With HSE06 hybrid DFT, we obtain for a magnesium atom occupying a vanadium lattice site in monoclinic zinc metavanadate (C2) (1 out of 8) (remark: doubtful) a calculated widest gap in the density of states around E<sub>F</sub> of 1.452 eV. In experiments on undoped ZnV2O6 (C2/m), the band gap is 2.09 eV (powder, diffuse reflectance).